Computed values

Formula & Space group & Case & Method & Remark & Result & observed \\
\hline
CoTiSe4 & P2/m & - & r²SCAN+rVV10 & - & formation energy from the elements -0.74 eV atom⁻¹ & - \\
WFe2Pt & P4/mmm & - & r2SCAN & - & bare Drude plasma energy 4.16 eV; minimum unscreened plasma energy over polarizations 4.05 eV; energy of the lowest plasmon mode 15.13 eV; localised surface plasmon Q factor (−ε1/ε2) for 633 nm light 0.16; total solar absorptance of an opaque surface 35 %; daylight transmission at 10 nm thickness 16 % & - \\
Ti5RhPt2 & P-4m2 & - & r2SCAN & metallic, and in good metals electrons carry most of the heat & Pugh's ratio B/G 2.33; longitudinal speed of sound 5.49 km s⁻¹; speed of sound (transverse waves) 2.86 km s⁻¹; average acoustic velocity 3.20 km s⁻¹; Debye temperature TD 384 K; amorphous limit of the lattice thermal conductivity 1.0 W/mK & - \\
CaMg3SiN4 & I41/a & (101) facet, Mg-terminated, with Mg (out of MgN), MgN, N (out of MgN) and CaMg beneath & r2SCAN & - & energy of filled surface states above the top of the valence band 0.33 eV; onset of empty surface states below the bulk CB edge 1.38 eV; isotropic part of the surface stress tensor (positive for tension) 1.8 N/m & - \\
zinc-blende CdTe & F-43m & [110] axis strained uniaxially by -1.6% & PBEsol & - & E(ε) − E(0) 1.232 meV per atom; uniaxial stress (tension positive) -0.645 GPa & - \\
Mg6Ga12Sn & R-3 & - & r2SCAN & - & reflectivity for light of wavelength 450 nm 78 %; reflectivity for light of wavelength 550 nm 79 %; reflectivity for light of wavelength 633 nm 79 %; reflectivity for light of wavelength 650 nm 79 % & - \\
Rb2NaNpO4 & P2/m & - & r²SCAN+U & - & μ0M 0.17 T & - \\
cubic TaN(100)/hexagonal LaSeF(0001) interface & - & - & r²SCAN+rVV10 & this method failed a lab check: work of separation & work of separation per unit area 0.93 J m-2 & - \\
SbGaS2Te & Cc & Bi substituting for Te, 1 in 6 & PBEsol & doubtful & energy of substitution 0.77 eV & - \\
EuCuO2 & R-3m & (01-12) facet, O-terminated, with EuCu beneath & r2SCAN & - & outward displacement of the outermost O atoms relative to the slab centre -0.15 Å & - \\
BaSrBiF2 & I4mm & - & BEEF-vdW & - & density of states N(E) averaged over approximately EF ± 0.4 eV 0.181 states/eV per atom & - \\
La3Ag4Ga4 & Immm & - & r2SCAN & - & Ga 4s PDOS per atom integrated over occupied states 1.3; occupied Ga 4s band center relative to the Fermi level -6.33 eV; Ga 4p PDOS per atom integrated over occupied states 2.4; occupied Ga 4p band center relative to the Fermi level -2.00 eV & - \\
Pd6AuTe & Fm-3m & - & r2SCAN & - & first-neighbor distance r(Pd–Au) 2.83 Å; first-neighbor distance r(Pd–Te) 2.83 Å & - \\
In2Zr3OF12 & R-3m & - & HSE06 & - & calculated energy band gap 4.28 eV & - \\
Sr2Bi2O5 & P21/m & - & r2SCAN & - & root-mean-square displacement of strontium atoms along a at 298 K 0.103 Å; rms displacement of Sr along the b axis at 298 K 0.084 Å; √⟨u_c²⟩ of Sr at 298 K 0.087 Å; root-mean-square displacement of bismuth atoms along a at 298 K 0.096 Å; rms displacement of Bi along the b axis at 298 K 0.092 Å; √⟨u_c²⟩ of Bi at 298 K 0.090 Å & - \\
omega-Nb & - & [1-100] axis strained uniaxially by +3% & r2SCAN & - & minimum optical phonon frequency ω_min at the Γ point (imaginary modes negative) -160.0 cm⁻¹ & - \\
MnF5 & Pnma & - & HSE06 & - & size of the largest magnetic moment inside any manganese atomic sphere 1.81 μB & - \\
Pt6Cu5Sn & Cmmm & - & r2SCAN & - & volume per atom 14.1 Å³/atom & - \\
Fe3OF5 & Cmmm & - & r²SCAN+U & - & E_hull 26 meV per atom; density 4.35 g/cm^3 & - \\
ordered Cd0.5Zn0.5Se & Pmn21 & (010) facet, Zn-terminated, with Se beneath, from the bulk band edges & HSE06 & - & surface electron affinity (EA) 4.39 eV & - \\
RePOCl8 & Pnma & - & r²SCAN+rVV10 & - & magnetic moment on the rhenium atom 1.04 μB & - \\
TlPbBr2Cl & Cmcm & - & r²SCAN + SOC & - & spin splitting ΔEVB 0.00 meV; valence-band spin-splitting constant 0.00 eV Å; spin-splitting energy ΔE (CB) 0.00 meV; CB spin-splitting coefficient α 0.00 eV Å & - \\
Cs2KMgInSn3 & P212121 & - & r2SCAN & - & magnetic moment per atom 0.00 μB per atom & - \\
Mg14CoSb & P-6m2 & - & r2SCAN & - & D(EF) 0.40 per eV per atom & - \\
ScHf2Sn & Cmcm & - & r2SCAN & - & EFG tensor eigenvalue Vzz for Sc -2.32 ×10²¹ V/m²; EFG asymmetry parameter η at the Sc site 0.01; Sc quadrupolar coupling magnitude 12.3 MHz; highest nuclear quadrupole resonance frequency of scandium 2.64 MHz; EFG tensor eigenvalue Vzz for Sn -2.94 ×10²¹ V/m²; EFG asymmetry parameter η at the Sn site 0.35 & - \\
PdC4N2H6Br2 & P21/c & - & r²SCAN+rVV10 & - & first-order pressure coefficient of the electronic gap 17.6 meV/GPa; calculated V(dE_g/dV) -0.20 eV; calculated derivative of the smallest direct gap with respect to ln V -0.24 eV; K 11.5 GPa & - \\
Be2SnGeP4 & I-4 & interstitial H & HSE06 & - & transition level ε(+1/-1) measured from the VBM 1.38 eV; transition level ε(+1/-1) measured down from the CBM 0.25 eV & - \\
Ti3NbO8 & Cmc21 & - & r²SCAN+U & - & volume per atom 11.9 Å³/atom & - \\
Cr5Co7Ga4 & P-43m & double counting: fixed, kelvin: 600 & PBEsol+DMFT at 600 K with a fixed double counting & - & magnetic-ion character at the poorer band edge in DMFT, set to 0 if gapless or if a wide band determines the gap 0.00 % & - \\
TlCl3 & Fddd & - & HSE06 & - & calculated energy band gap 3.38 eV & - \\
Y3CoIn & P-1 & - & r2SCAN & - & modulus of elasticity in shear 26.6 GPa; Young's modulus E 68.7 GPa; Poisson ratio 0.29; density 5.61 g/cm^3; K 54.0 GPa; universal anisotropy 0.26 & - \\
LiH & Fm-3m & - & r2SCAN & - & lattice thermal conductivity along the a axis at room temperature from the Boltzmann transport equation with r2SCAN 22.56 W/mK; lattice thermal cond. κ_latt ∥ b (T = 300 K, r2SCAN, Boltzmann eq.) 22.56 W/mK; c-axis lattice thermal conductivity at room temperature from the Boltzmann transport equation with r2SCAN 22.56 W/mK; cutoff MFP giving half of the total lattice thermal conductivity at room temperature by the BTE with the r2SCAN meta-GGA 23.1 nm; mean κ_lat at room temperature with no phonon–isotope scattering (r2SCAN phonon BTE) 26.95 W/mK; fractional four-phonon contribution to the inverse lifetime of heat-carrying phonons at room temperature from Boltzmann transport theory at the r2SCAN level 15.1 % & thermal conductivity = 15 W/(m K) (300 K), thermal conductivity = 14.3 W/(m K) (single crystal, 300 K) \\